DFT results

With PBEsol, we obtain for antifluorite dipotassium sulfide (K2S) a frequency of the lowest Γ-point optical mode (negative values denote imaginary frequencies) of 126.9 cm⁻¹, a mean coefficient of linear thermal expansion at room temperature of 27.08 ×10⁻⁶ K⁻¹, an average Grüneisen parameter at room temperature of 1.348, an isobaric heat capacity at room temperature of 74.73 J/(mol K) and a S_298.15 of 118.44 J/(mol K). Experimentally, K2S (Fm-3m) has a heat capacity of 74.68 J/(mol K) (298.15 K). Calculations on cubic TiRu₂Nb [Fm-3m] with PBEsol yield a frequency of the lowest Γ-point optical mode (negative values denote imaginary frequencies) of 179.0 cm⁻¹, a mean coefficient of linear thermal expansion at room temperature of 7.590 ×10⁻⁶ K⁻¹, an average Grüneisen parameter at room temperature of 2.075, an isobaric heat capacity at room temperature of 97.56 J/(mol K) and a S_298.15 of 129.12 J/(mol K). Calculations on tetragonal ZrCo₂Si₂ [I4/mmm] with PBEsol yield a frequency of the lowest Γ-point optical mode (negative values denote imaginary frequencies) of 174.2 cm⁻¹, a mean coefficient of linear thermal expansion at room temperature of 7.389 ×10⁻⁶ K⁻¹, an average Grüneisen parameter at room temperature of 1.633, an isobaric heat capacity at room temperature of 108.70 J/(mol K) and a S_298.15 of 113.60 J/(mol K). With PBEsol, we obtain for rhombohedral potassium lutetium sulfide (KLuS2) [R-3m] a frequency of the lowest Γ-point optical mode (negative values denote imaginary frequencies) of 99.81 cm⁻¹, a mean coefficient of linear thermal expansion at room temperature of 14.67 ×10⁻⁶ K⁻¹, a linear thermal expansion coefficient perpendicular to the c axis at room temperature of 11.96 ×10⁻⁶ K⁻¹, a CTE ∥ c at room temperature of 20.09 ×10⁻⁶ K⁻¹, an average Grüneisen parameter at room temperature of 1.336 and an isobaric heat capacity at room temperature of 95.20 J/(mol K). With PBEsol, we obtain for silver subfluoride (Ag2F) [P-3m1] a frequency of the lowest Γ-point optical mode (negative values denote imaginary frequencies) of 81.90 cm⁻¹, a mean coefficient of linear thermal expansion at room temperature of 23.58 ×10⁻⁶ K⁻¹, a linear thermal expansion coefficient perpendicular to the c axis at room temperature of 29.57 ×10⁻⁶ K⁻¹, a CTE ∥ c at room temperature of 11.59 ×10⁻⁶ K⁻¹, an average Grüneisen parameter at room temperature of 2.558 and an isobaric heat capacity at room temperature of 75.90 J/(mol K). Measurements on it find a linear thermal expansion coefficient of 23 10⁻⁶/K (295 K, neutron powder diffraction) and a linear thermal expansion coefficient of 28 10⁻⁶/K (in the basal plane, 295 K, neutron powder diffraction). With PET-OMAD-S (machine-learned potential), we obtain for C15 Au₂Na a frequency of the lowest Γ-point optical mode (negative values denote imaginary frequencies) of 51.67 cm⁻¹, a mean coefficient of linear thermal expansion at room temperature of 13.25 ×10⁻⁶ K⁻¹, an average Grüneisen parameter at room temperature of 1.612, an isobaric heat capacity at room temperature of 74.34 J/(mol K) and a S_298.15 of 133.44 J/(mol K). Calculations on aluminium nitride (AlN) (P = 10 GPa) with PET-OMAD-S (machine-learned potential) yield a frequency of the lowest Γ-point optical mode (negative values denote imaginary frequencies) of 222.9 cm⁻¹, a mean coefficient of linear thermal expansion at room temperature of 1.774 ×10⁻⁶ K⁻¹, a linear thermal expansion coefficient perpendicular to the c axis at room temperature of 2.971 ×10⁻⁶ K⁻¹, a CTE ∥ c at room temperature of -0.620 ×10⁻⁶ K⁻¹, an average Grüneisen parameter at room temperature of 0.517 and an isobaric heat capacity at room temperature of 29.42 J/(mol K). As measured, AlN (hexagonal, P63mc) at ambient pressure has a linear thermal expansion coefficient of 4.8 10⁻⁶/K (293 to 773 K), a linear thermal expansion coefficient of 5.27 10⁻⁶/K (in the basal plane, 293 to 1073 K) and a linear thermal expansion coefficient of 4.15 10⁻⁶/K (along c). As measured, AlN (wurtzite, P63mc) at ambient pressure has a heat capacity of 30.1 J/(mol K) (298 K). Calculations on 2H-CuAlO2 [P63/mmc] with PET-OMAD-S (machine-learned potential) yield a frequency of the lowest Γ-point optical mode (negative values denote imaginary frequencies) of 70.25 cm⁻¹, a mean coefficient of linear thermal expansion at room temperature of 6.639 ×10⁻⁶ K⁻¹, a linear thermal expansion coefficient perpendicular to the c axis at room temperature of 10.63 ×10⁻⁶ K⁻¹, a CTE ∥ c at room temperature of -1.341 ×10⁻⁶ K⁻¹, an average Grüneisen parameter at room temperature of 1.145 and an isobaric heat capacity at room temperature of 71.96 J/(mol K). Measurements on CuAlO2 (delafossite, R-3m) find a linear thermal expansion coefficient of 11 10⁻⁶/K (along a), a linear thermal expansion coefficient of 11.2 10⁻⁶/K (along a, 298 to 1273 K) and a linear thermal expansion coefficient of 4.1 10⁻⁶/K (along c). Calculations on trigonal titanium monoaluminide (TiAl) [P-3m1] with PET-OMAD-S (machine-learned potential) yield a frequency of the lowest Γ-point optical mode (negative values denote imaginary frequencies) of 106.3 cm⁻¹, a mean coefficient of linear thermal expansion at room temperature of -0.326 ×10⁻⁶ K⁻¹, a linear thermal expansion coefficient perpendicular to the c axis at room temperature of -16.28 ×10⁻⁶ K⁻¹, a CTE ∥ c at room temperature of 31.58 ×10⁻⁶ K⁻¹, an average Grüneisen parameter at room temperature of -0.038 and an isobaric heat capacity at room temperature of 45.86 J/(mol K). Experiment gives TiAl (L1_0, P4/mmm) a linear thermal expansion coefficient of 11 10⁻⁶/K. Experiment gives TiAl (P4/mmm) a linear thermal expansion coefficient of 11 10⁻⁶/K (296 to 1273 K) and a heat capacity of 49.24 J/(mol K) (298 K). With PBEsol, we obtain for tetragonal silicon(IV) sulfide (SiS2) [P4₁2₁2] a frequency of the lowest Γ-point optical mode (negative values denote imaginary frequencies) of 57.60 cm⁻¹, a mean coefficient of linear thermal expansion at room temperature of 14.48 ×10⁻⁶ K⁻¹, an average Grüneisen parameter at room temperature of 0.702, an isobaric heat capacity at room temperature of 62.40 J/(mol K) and a S_298.15 of 74.55 J/(mol K). When SiS2 (Ibam) is measured, the heat capacity is 18.52 cal/(mol K) (298 K) and the standard entropy is 80.3 J/(mol K) (298 K). With PBEsol, we obtain for alpha-aluminium hydride (AlH3) a frequency of the lowest Γ-point optical mode (negative values denote imaginary frequencies) of 286.3 cm⁻¹, a mean coefficient of linear thermal expansion at room temperature of 8.964 ×10⁻⁶ K⁻¹, a linear thermal expansion coefficient perpendicular to the c axis at room temperature of 11.54 ×10⁻⁶ K⁻¹, a CTE ∥ c at room temperature of 3.815 ×10⁻⁶ K⁻¹, an average Grüneisen parameter at room temperature of 0.461 and an isobaric heat capacity at room temperature of 40.24 J/(mol K). Experiment gives AlH3 (R-3c) a heat capacity of 9.61 cal/(mol K) (hexagonal, 298.15 K, calorimetry). With PET-OMAD-S (machine-learned potential), we obtain for tetragonal ordered ZnSe₀.₅Te₀.₅ [P-4m2] a frequency of the lowest Γ-point optical mode (negative values denote imaginary frequencies) of 57.33 cm⁻¹, a mean coefficient of linear thermal expansion at room temperature of 7.814 ×10⁻⁶ K⁻¹, an average Grüneisen parameter at room temperature of 0.817, an isobaric heat capacity at room temperature of 48.04 J/(mol K) and a S_298.15 of 78.28 J/(mol K). Calculations on AlB2-type hafnium diboride (HfB2) with PBE yield a frequency of the lowest Γ-point optical mode (negative values denote imaginary frequencies) of 438.1 cm⁻¹, a mean coefficient of linear thermal expansion at room temperature of 5.010 ×10⁻⁶ K⁻¹, a linear thermal expansion coefficient perpendicular to the c axis at room temperature of 4.270 ×10⁻⁶ K⁻¹, a CTE ∥ c at room temperature of 6.491 ×10⁻⁶ K⁻¹, an average Grüneisen parameter at room temperature of 1.397 and an isobaric heat capacity at room temperature of 49.14 J/(mol K). Experiment gives it a linear thermal expansion coefficient of 6.3 10⁻⁶/K (300 to 1300 K), a linear thermal expansion coefficient of 6.39 10⁻⁶/K (polycrystal, in the basal plane, 298 to 1023 K, high-temperature X-ray diffraction), a linear thermal expansion coefficient of 6.81 10⁻⁶/K (along c, 300 to 1000 K, X-ray diffraction) and a heat capacity of 49.44 J/(mol K) (295.76 K, zone-refined sample). With PBEsol, we obtain for cubic GaNi₂Hf [Fm-3m] a frequency of the lowest Γ-point optical mode (negative values denote imaginary frequencies) of 118.8 cm⁻¹, a mean coefficient of linear thermal expansion at room temperature of 11.88 ×10⁻⁶ K⁻¹, an average Grüneisen parameter at room temperature of 2.135, an isobaric heat capacity at room temperature of 99.48 J/(mol K) and a S_298.15 of 146.80 J/(mol K). Calculations on defect chalcopyrite ZnGa2Te4 [I-4] with PBEsol yield a frequency of the lowest Γ-point optical mode (negative values denote imaginary frequencies) of 57.51 cm⁻¹, a mean coefficient of linear thermal expansion at room temperature of 8.773 ×10⁻⁶ K⁻¹, an average Grüneisen parameter at room temperature of 0.678, an isobaric heat capacity at room temperature of 169.19 J/(mol K) and a S_298.15 of 295.05 J/(mol K). Experimentally, ZnGa2Te4 (phase not stated) has a heat capacity of 174.8 J/(mol K) (300 K, smoothed values). With PBEsol, we obtain for rhombohedral cadmium germanium nitride (CdGeN2) [R3m] a frequency of the lowest Γ-point optical mode (negative values denote imaginary frequencies) of 82.78 cm⁻¹, a mean coefficient of linear thermal expansion at room temperature of 5.637 ×10⁻⁶ K⁻¹, a linear thermal expansion coefficient perpendicular to the c axis at room temperature of 7.768 ×10⁻⁶ K⁻¹, a CTE ∥ c at room temperature of 1.376 ×10⁻⁶ K⁻¹, an average Grüneisen parameter at room temperature of 0.894 and an isobaric heat capacity at room temperature of 78.12 J/(mol K). With PBEsol, we obtain for hexagonal AuBaSb [P6₃/mmc] a frequency of the lowest Γ-point optical mode (negative values denote imaginary frequencies) of 46.36 cm⁻¹, a mean coefficient of linear thermal expansion at room temperature of 14.49 ×10⁻⁶ K⁻¹, a linear thermal expansion coefficient perpendicular to the c axis at room temperature of 11.87 ×10⁻⁶ K⁻¹, a CTE ∥ c at room temperature of 19.74 ×10⁻⁶ K⁻¹, an average Grüneisen parameter at room temperature of 1.526 and an isobaric heat capacity at room temperature of 75.03 J/(mol K). Calculations on WC-type tantalum(IV) carbide (TaC) [P-6m2] with PBEsol yield a frequency of the lowest Γ-point optical mode (negative values denote imaginary frequencies) of 503.6 cm⁻¹, a mean coefficient of linear thermal expansion at room temperature of 6.422 ×10⁻⁶ K⁻¹, a linear thermal expansion coefficient perpendicular to the c axis at room temperature of 6.128 ×10⁻⁶ K⁻¹, a CTE ∥ c at room temperature of 7.010 ×10⁻⁶ K⁻¹, an average Grüneisen parameter at room temperature of 2.011 and an isobaric heat capacity at room temperature of 40.76 J/(mol K). Experiment gives TaC (B1 (NaCl), Fm-3m) a linear thermal expansion coefficient of 6.3 10⁻⁶/K (MC_x). Experiment gives TaC (cubic, Fm-3m) a heat capacity of 36.6 J/(mol K). Experiment gives TaC (fcc, Fm-3m) a linear thermal expansion coefficient of 6.3 10⁻⁶/K and a linear thermal expansion coefficient of 6.29 10⁻⁶/K. Calculations on trigonal Al₃PAs₂ [P3m1] with PET-OMAD-S (machine-learned potential) yield a frequency of the lowest Γ-point optical mode (negative values denote imaginary frequencies) of 59.95 cm⁻¹, a mean coefficient of linear thermal expansion at room temperature of 3.571 ×10⁻⁶ K⁻¹, a linear thermal expansion coefficient perpendicular to the c axis at room temperature of 4.163 ×10⁻⁶ K⁻¹, a CTE ∥ c at room temperature of 2.387 ×10⁻⁶ K⁻¹, an average Grüneisen parameter at room temperature of 0.473 and an isobaric heat capacity at room temperature of 130.50 J/(mol K). With PBEsol, we obtain for hcp hafnium metal (Hf) (P = 4.5 GPa) a frequency of the lowest Γ-point optical mode (negative values denote imaginary frequencies) of 77.51 cm⁻¹, a mean coefficient of linear thermal expansion at room temperature of 5.261 ×10⁻⁶ K⁻¹, an average Grüneisen parameter at room temperature of 1.027, an isobaric heat capacity at room temperature of 25.07 J/(mol K) and a S_298.15 of 43.96 J/(mol K). Experimentally, Hf (P63/mmc) at ambient pressure has a Grüneisen parameter of 0.98. Experimentally, Hf (hcp, P63/mmc) at ambient pressure has a linear thermal expansion coefficient of 5.9 10⁻⁶/K (273 to 1273 K) and a heat capacity of 6.15 cal/(mol K) (298.15 K). Experimentally, Hf (hexagonal, P63/mmc) at ambient pressure has a standard entropy of 43.5 J/(mol K) (298 K). Calculations on cubic calcium dichloride (CaCl2) [Fm-3m] with PET-OMAD-S (machine-learned potential) yield a frequency of the lowest Γ-point optical mode (negative values denote imaginary frequencies) of 158.1 cm⁻¹, a mean coefficient of linear thermal expansion at room temperature of 27.25 ×10⁻⁶ K⁻¹, an average Grüneisen parameter at room temperature of 2.123, an isobaric heat capacity at room temperature of 75.15 J/(mol K) and a S_298.15 of 107.46 J/(mol K). As measured, CaCl2 (Pnnm) has a linear thermal expansion coefficient of 22.3 10⁻⁶/K (300 to 463 K) and a standard entropy of 104.6 J/(mol K). As measured, CaCl2 (orthorhombic C35, Pnnm) has a heat capacity of 72.61 J/(mol K) (298 K). With PBEsol, we obtain for tetragonal Mo₂Ta [I4/mmm] a frequency of the lowest Γ-point optical mode (negative values denote imaginary frequencies) of 168.3 cm⁻¹, a mean coefficient of linear thermal expansion at room temperature of 4.845 ×10⁻⁶ K⁻¹, a linear thermal expansion coefficient perpendicular to the c axis at room temperature of 4.770 ×10⁻⁶ K⁻¹, a CTE ∥ c at room temperature of 4.994 ×10⁻⁶ K⁻¹, an average Grüneisen parameter at room temperature of 1.550 and an isobaric heat capacity at room temperature of 71.10 J/(mol K). Calculations on cubic Sc₃BTl [Pm-3m] with PET-OMAD-S (machine-learned potential) yield a frequency of the lowest Γ-point optical mode (negative values denote imaginary frequencies) of 89.52 cm⁻¹, a mean coefficient of linear thermal expansion at room temperature of 8.925 ×10⁻⁶ K⁻¹, an average Grüneisen parameter at room temperature of 1.057, an isobaric heat capacity at room temperature of 113.15 J/(mol K) and a S_298.15 of 165.55 J/(mol K). With PET-OMAD-S (machine-learned potential), we obtain for Al3NP2 [P3m1] a frequency of the lowest Γ-point optical mode (negative values denote imaginary frequencies) of 86.27 cm⁻¹, a mean coefficient of linear thermal expansion at room temperature of 6.528 ×10⁻⁶ K⁻¹, a linear thermal expansion coefficient perpendicular to the c axis at room temperature of 12.72 ×10⁻⁶ K⁻¹, a CTE ∥ c at room temperature of -5.853 ×10⁻⁶ K⁻¹, an average Grüneisen parameter at room temperature of 0.979 and an isobaric heat capacity at room temperature of 119.70 J/(mol K). With PET-OMAD-S (machine-learned potential), we obtain for AlGaP2 [P-4m2] a frequency of the lowest Γ-point optical mode (negative values denote imaginary frequencies) of 112.8 cm⁻¹, a mean coefficient of linear thermal expansion at room temperature of 3.628 ×10⁻⁶ K⁻¹, an average Grüneisen parameter at room temperature of 0.502, an isobaric heat capacity at room temperature of 85.52 J/(mol K) and a S_298.15 of 97.72 J/(mol K). With PET-OMAD-S (machine-learned potential), we obtain for hexagonal AlAg [P6₃/mmc] a frequency of the lowest Γ-point optical mode (negative values denote imaginary frequencies) of 48.37 cm⁻¹, a mean coefficient of linear thermal expansion at room temperature of 4.517 ×10⁻⁶ K⁻¹, a linear thermal expansion coefficient perpendicular to the c axis at room temperature of 4.315 ×10⁻⁶ K⁻¹, a CTE ∥ c at room temperature of 4.921 ×10⁻⁶ K⁻¹, an average Grüneisen parameter at room temperature of 0.627 and an isobaric heat capacity at room temperature of 47.18 J/(mol K). Calculations on A15 trivanadium silicide (V3Si) [Pm-3n] with PET-OMAD-S (machine-learned potential) yield a frequency of the lowest Γ-point optical mode (negative values denote imaginary frequencies) of 188.6 cm⁻¹, a mean coefficient of linear thermal expansion at room temperature of 8.463 ×10⁻⁶ K⁻¹, an average Grüneisen parameter at room temperature of 1.629, an isobaric heat capacity at room temperature of 89.68 J/(mol K) and a S_298.15 of 93.88 J/(mol K). Experiment gives V3Si (Pm-3n) a linear thermal expansion coefficient of 8 10⁻⁶/K (293 to 893 K), a heat capacity of 91.4 J/(mol K) (298.15 K) and a standard entropy of 101.46 J/(mol K) (298 K). With PBEsol, we obtain for otavite (cadmium(II) carbonate) (CdCO3) [R-3c] a frequency of the lowest Γ-point optical mode (negative values denote imaginary frequencies) of 89.05 cm⁻¹, a mean coefficient of linear thermal expansion at room temperature of 8.243 ×10⁻⁶ K⁻¹, an average Grüneisen parameter at room temperature of 1.009, an isobaric heat capacity at room temperature of 81.85 J/(mol K) and a S_298.15 of 98.00 J/(mol K). Experiment gives it a linear thermal expansion coefficient of 19 10⁻⁶/K (along c), a heat capacity of 82 J/(mol K) (298 K) and a standard entropy of 25.2 cal/(mol K) (298 K). Calculations on cubic In₂IrLi [Fm-3m] with PBEsol yield a frequency of the lowest Γ-point optical mode (negative values denote imaginary frequencies) of 127.8 cm⁻¹, a mean coefficient of linear thermal expansion at room temperature of 13.38 ×10⁻⁶ K⁻¹, an average Grüneisen parameter at room temperature of 2.041, an isobaric heat capacity at room temperature of 96.44 J/(mol K) and a S_298.15 of 145.48 J/(mol K). Calculations on calcite-type scandium orthoborate (ScBO3) with PET-OMAD-S (machine-learned potential) yield a frequency of the lowest Γ-point optical mode (negative values denote imaginary frequencies) of 185.8 cm⁻¹, a mean coefficient of linear thermal expansion at room temperature of 6.067 ×10⁻⁶ K⁻¹, an average Grüneisen parameter at room temperature of 1.091, an isobaric heat capacity at room temperature of 80.75 J/(mol K) and a S_298.15 of 70.60 J/(mol K). In the lab, it shows a linear thermal expansion coefficient of 1.24 10⁻⁶/K (calcite type, in the basal plane, 298 K). Calculations on tetragonal LiRbSe [P4/nmm] with PET-OMAD-S (machine-learned potential) yield a frequency of the lowest Γ-point optical mode (negative values denote imaginary frequencies) of 68.35 cm⁻¹, a mean coefficient of linear thermal expansion at room temperature of 28.89 ×10⁻⁶ K⁻¹, a linear thermal expansion coefficient perpendicular to the c axis at room temperature of 35.67 ×10⁻⁶ K⁻¹, a CTE ∥ c at room temperature of 15.34 ×10⁻⁶ K⁻¹, an average Grüneisen parameter at room temperature of 1.304 and an isobaric heat capacity at room temperature of 72.54 J/(mol K). Calculations on fluorite-type Sn₂Pt with PET-OMAD-S (machine-learned potential) yield a frequency of the lowest Γ-point optical mode (negative values denote imaginary frequencies) of 128.4 cm⁻¹, a mean coefficient of linear thermal expansion at room temperature of 12.75 ×10⁻⁶ K⁻¹, an average Grüneisen parameter at room temperature of 1.961, an isobaric heat capacity at room temperature of 74.64 J/(mol K) and a S_298.15 of 132.69 J/(mol K).